DFT results

## NdTbO₃ (space group P3m1, no. 156)
r2SCAN, at 300 K with vibrations results
V(300 K) from r2SCAN with phonon contributions: 14.80 Å³ per atom

## CoThBr₆ (space group R3, no. 146)
r2SCAN+U results
D_calc: 4.66 g/cm³
formation energy ΔE_cp relative to the most competing phases: 38 meV per atom

## TlAgSe (space group P2₁/m, no. 11)
HSE06 hybrid DFT results
calculated min. direct gap: 1.55 eV

## NaSbO₃ (space group R3̄c, no. 167)
r2SCAN meta-GGA results
atomic volume: 11.4 Å³ per atom
experiment: NaSbO3 (R-3): volume 12.92 Å³/atom (diffraction)

## KLiTe (space group P4/nmm, no. 129), +1% [001] uniaxial strain
HSE06 hybrid DFT results
calculated E_g: 3.22 eV

## Ca₃Zn₂Si₄ (space group P6̄2m, no. 189)
r2SCAN meta-GGA results
D_calc: 3.20 g/cm³
formation energy ΔE_cp relative to the most competing phases: -22 meV per atom
energy of cohesion: 3.62 eV per atom
electronic DOS g(E_F): 0.29 per eV per atom

## elpasolite K₂LiAlF₆
r2SCAN+rVV10 results
remark: without LO-TO splitting
highest-frequency Γ mode without LO–TO splitting: 578 cm⁻¹

## SrI (space group Ibam, no. 72)
r2SCAN+rVV10 results
D_calc: 4.31 g/cm³
energy of cohesion: 3.04 eV per atom
electronic DOS g(E_F): 0.248 per eV per atom

## ScVF₆ (space group Fm3̄m, no. 225)
r2SCAN+U results
remark: the magnetic order is undecided
highest magnetic moment on any atom: 1.54 μ_B
μ_0M: 0.00 T
energy advantage of parallel spin alignment over the best alternative arrangement: 0.0 meV per magnetic atom

## CaAl2Si2-type BaMg2As2 (space group P-3m1), temperature: 300, grain: 50
Boltzmann equation in r2SCAN results
Tr(κ_L)/3 at 300 K from DFT (r2SCAN) and the Boltzmann transport equation: 6.16 W/(m K)
lowest principal lattice thermal conductivity at 300 K from the phonon Boltzmann equation with r2SCAN force constants: 5.13 W/(m K)
ratio of κ_L in the most conductive direction to that in the least conductive at 300 K (Boltzmann transport, r²SCAN): 1.30
average phonon linewidth-to-frequency ratio at 300 K from the Boltzmann transport equation with r2SCAN: 1.0 %
relative coherence contribution to the lattice thermal conductivity at 300 K (BTE, r2SCAN): 1 %
r2SCAN lattice thermal conductivity at 300 K for a grain size of 50 nm: 3.2 W/(m K)

## TaNb (space group P4/nmm, no. 129)
r2SCAN meta-GGA results
C13: 150.3 GPa
C33: 266.4 GPa
C44: 36.64 GPa
intraband plasma frequency ω_p (isotropic average): 8.314 eV
ω_p (basal plane): 8.267 eV
ħω_p,c: 8.408 eV

## NaOCN (space group R3m)
r2SCAN meta-GGA results
D_calc: 1.94 g/cm³
energy of cohesion: 5.12 eV per atom
experiment: density 1.937 g/cm³ (F5_1 type)

## Rb5BiO5 (space group P1)
r2SCAN meta-GGA results
enthalpy of formation: -1.35 eV per atom

## Hf₃TaC₄ (space group R3̄m, no. 166)
r2SCAN meta-GGA results
D_calc: 13.11 g/cm³
energy of cohesion: 8.20 eV per atom
electronic DOS g(E_F): 0.20 per eV per atom

## Cr₇O₁₂ (space group P1, no. 1)
r2SCAN+U results
remark: the magnetic order is undecided
highest magnetic moment on any atom: 2.46 μ_B
μ_0M: 1.11 T
modulus of the electron spin polarization P(E_F): 100 %
energy advantage of parallel spin alignment over the best alternative arrangement: 3 meV per magnetic atom

## L12 ScAl₃
DFT (PBEsol) results
electronic DOS in a window of about ±0.2 eV centered on the Fermi energy: 0.316 states/eV per atom
⟨v_F⟩: 7.516 10⁵ m/s
intraband plasma frequency ω_p (isotropic average): 5.754 eV
direction-averaged ρλ: 13.12 10⁻¹⁶ Ω m²

## Bi₂Te₃ (space group R3̄m, no. 166)
HSE06 with spin-orbit coupling results
valley splitting Δ_v of the valence band edge at the HSE06 level: 0.000 meV

## AgZn2BS4 (space group P-42m)
r2SCANh results
net magnetization: 0.00 Bohr magnetons per atom

## KTlF₂ (space group R3̄m, no. 166)
r2SCAN meta-GGA results
wavenumber of the softest optical phonon: 40 cm⁻¹
Reststrahlen band width (Re ε < 0) within 30–330 cm⁻¹: 113 cm⁻¹

## GdAlF₆ (space group Fm3̄m, no. 225)
DFT (PBE) results
calculated E_g: 4.60 eV

## Sr₂CuNiO₄ (space group P4₂/mcm, no. 132)
r2SCAN meta-GGA results
highest magnetic moment on any atom: 0.41 μ_B
μ_0M: 0.00 T
modulus of the electron spin polarization P(E_F): 0.0 %
energy advantage of parallel spin alignment over the best alternative arrangement: -17 meV per magnetic atom

## barium in Al₅Ga₁₇In₁₄N₃₆ of thickness 8 nm
HSE06 with charge correction, with the valence edge from PBE+U shifted to HSE06 results
trap energy E_T − E_V: 1.132 eV

## Na₂LiY₃S₆ (space group C2/m, no. 12)
rev-vdW-DF2 results
remark: doubtful: it includes the strain energy of another functional's geometry
enthalpy of formation: -2.04 eV per atom

## Ce2Os3Ir (space group P63/mmc)
DFT (PBE) results
K_0: 200 GPa